| formula | symmetry | case | functional | remark | result | observed |
|---|---|---|---|---|---|---|
| CdLa2O6Si | R-3 | - | GGA-PBEsol | - | computed smallest direct gap 4.137 eV | - |
| MgCdZn2Se4 | P-42m | - | PET-MAD-S 1.6+D3(BJ) (machine-learned potential) | - | elastic constant C44 29.67 GPa; Poisson's ratio (Hill average) 0.329; longitudinal speed of sound in a polycrystal 4.160 km/s; transverse speed of sound in a polycrystal 2.099 km/s; elastic Debye temperature 241.0 K | - |
| Ag2CoF6Zn | P2_1/c | - | r2SCAN+U and HSE06 | - | static dielectric constant 9 | - |
| Ag2SnF8 | C2/m | 119Sn Mössbauer spectrum | r²SCAN | - | isomer shift against CaSnO3 or SnO2 (Sn) -0.27 mm/s; quadrupole splitting (Sn) -0.36 mm/s; field gradient Vzz (Sn) 4.34 ×10²¹ V/m²; field gradient's asymmetry (Sn) 0.02 | - |
| Cs3Ag2Cl2Br3 | I4/mmm | +1% uniaxial strain along [110] | r2SCAN+SOC | - | volume 38 Å³/atom | - |
| Pd12ScSn3 | P4/mmm | - | r²SCAN | - | electrons per atom (filled shells, Sn 5p) 2.4; band centre from the Fermi level (filled shells, Sn 5p) -4.31 eV | - |
| Er2NdS6Tl3 | C2/m | - | r2SCAN+rVV10 | 4f levels left out | energy above hull 5 meV/atom; density 6.84 g/cm³; formation energy with spin-orbit coupling -1.680 eV/atom | - |
| CdMg2S5Zn2 | I-4m2 | - | r²SCAN | - | static dielectric constant 8 | - |
| Br6PaSn | C2/m | - | r2SCAN+rVV10 | - | mean Bader charge (Pa) 2.31 e; mean Bader charge (Sn) 1.24 e; mean Bader charge (Br) -0.59 e | - |
| copper indium diselenide | R-3m | - | GGA-PBEsol | - | bulk modulus 82 GPa | CuInSe2 (I-42d): bulk modulus 72 GPa (X-ray diffraction in a diamond anvil cell) |
| 2H-molybdenum disulphide | P6_3/mmc | S_Mo | DD-RSH-CAM | The perfect crystal gains by a distortion that a defect or a carrier set off in another calculation, so it is probably unstable at 0 K, and these numbers are for the undistorted form | zero phonon line (hole capture at charge -1) 0.79 eV; relaxation energy (hole capture at charge -1) 0.04 eV; emission peak if radiative (hole capture at charge -1) 0.75 eV; emission width at 300 K (hole capture at charge -1) 0.11 eV | - |
| AgCl5Rb2Sr | Cmc2_1 | - | r2SCAN+rVV10 | - | nearest neighbours (Ag–Cl) 2.50 Å; nearest neighbours (Sr–Cl) 2.87 Å; nearest neighbours (Rb–Cl) 3.19 Å | - |
| PPd6 | P2_1/c | - | r²SCAN | - | mean Bader basin volume (Pd) 15.8 Å³; mean Bader basin volume (P) 10.4 Å³ | - |
| LaRhO3(100) [Pnma] on a Sb2S3(100) [Pnma] substrate | - | - | r2SCAN+rVV10 | - | work of separation 1.01 J/m²; shortest distance across 2.14 Å; interface dipole -0.90 eV | - |
| Cl7Na2RbSn2 | Imm2 | - | r2SCAN+rVV10 | - | mean electron effective mass 0.83 m_e | - |
| KNdO3Pd | C2/m | mobile electrons | HSE | - | highest power factor over relaxation time (300 K) 30 ×10¹⁰ W/(m K² s); highest power factor over relaxation time (600 K) 51 ×10¹⁰ W/(m K² s); highest power factor over relaxation time (900 K) 72 ×10¹⁰ W/(m K² s) | - |
| Zr4IrAg | P4/mmm | - | r²SCAN | - | computed band gap with spin-orbit coupling 0.00 eV | - |
| AgLa2Sc | Imm2 | - | r²SCAN | - | interband ε2 (3 eV) 8.3; interband ε2 (5 eV) 4.3 | - |
| Cu4Zn3Al2 | P-3m1 | - | HSE | doubtful: it includes the strain energy of another functional's geometry | formation energy -0.1 eV/atom | - |
| Ca4PdZn3 | Pmm2 | - | r²SCAN | - | electrons per atom (filled shells, Pd 4d) 9.7; band centre from the Fermi level (filled shells, Pd 4d) -3.03 eV; electrons per atom (filled shells, Zn 3d) 10; band centre from the Fermi level (filled shells, Zn 3d) -7.37 eV | - |
| Au2NbZn | Fm-3m | at the lattice parameters of NbRh2Zn | HSE | - | density of states within about 0.2 eV of the Fermi level 0.385 states/eV per atom; mean Fermi velocity 6.088 10⁵ m/s | - |
| BaCuScTe3 | Cmcm | - | HSE06 + spin-orbit coupling | - | undoped conductivity over relaxation time (a, 300 K) 1.6e-05 ×10¹⁸ per Ω m s; undoped conductivity over relaxation time (a, 600 K) 0.014 ×10¹⁸ per Ω m s; undoped conductivity over relaxation time (a, 900 K) 0.18 ×10¹⁸ per Ω m s; undoped conductivity over relaxation time (b, 300 K) 5.1e-06 ×10¹⁸ per Ω m s; undoped conductivity over relaxation time (b, 600 K) 0.0048 ×10¹⁸ per Ω m s; undoped conductivity over relaxation time (b, 900 K) 0.063 ×10¹⁸ per Ω m s | - |
| BCaNPd | P4/nmm | mobile electrons | HSE06 + spin-orbit coupling | - | Seebeck coefficient at 600 K (doping 1e+18 per cm³) -28 μV/K; Seebeck coefficient at 600 K (doping 1e+19 per cm³) -40 μV/K; Seebeck coefficient at 600 K (doping 1e+20 per cm³) -110 μV/K; Seebeck coefficient at 600 K (doping 1e+21 per cm³) -78 μV/K | - |
| Co2RuSi2 | I4/mmm | -1% biaxial strain in the (001) plane | r²SCAN | - | density of states within about 0.2 eV of the Fermi level 1.117 states/eV per atom; energy relative to the unstrained cell 1.627 meV/atom; mean in-plane stress, positive in tension -2.068 GPa | - |
| Cu2La3Ni4 | C2/m | - | r²SCAN | - | field gradient Vzz (Cu) 5.42 ×10²¹ V/m²; field gradient's asymmetry (Cu) 0.09; quadrupole coupling size (Cu) 28.8 MHz; highest NQR line (Cu) 14.4 MHz | - |
| Cd2MgO3 | Cmc2_1 | - | r²SCAN | - | refractive indices for light polarised (along a) 2.060; refractive indices for light polarised (along b) 2.065; refractive indices for light polarised (along c) 2.080 | - |
| CrNiO12V4 | P1 | - | r2SCAN+U | - | Curie temperature 42 K; mean field temperature 158 K; Curie Weiss temperature 60 K; magnon bandwidth 120 meV; spin wave stiffness 90 meV Å²; exchange stiffness 0.31 pJ/m | - |
| CoHfInPt | F-43m | - | r²SCAN | - | largest spin moment within a sphere 1.74 μB | - |
| HfNb2O7 | C2/c | - | HSE06, of the electrons alone, at long wavelengths | - | birefringence 0.125; refractive index 2.171 | - |
| BiMg14Si | P-6m2 | - | r²SCAN | - | colour CIELAB (L*) 93; colour CIELAB (a*) -1; colour CIELAB (b*) 0.00; colour CIELAB (C*) 1 | - |
| MnPd4Zn3 | Pmmm | - | r²SCAN | - | elastic constant (C44) 74.3 GPa; elastic constant (C55) 83.3 GPa; elastic constant (C66) 83.3 GPa | - |
| Co3GeTa2 | P6_3/mmc | - | r²SCAN | - | elastic constant (C11) 395 GPa; elastic constant (C12) 134 GPa; elastic constant (C13) 134 GPa; elastic constant (C33) 389 GPa; elastic constant (C44) 83.1 GPa | - |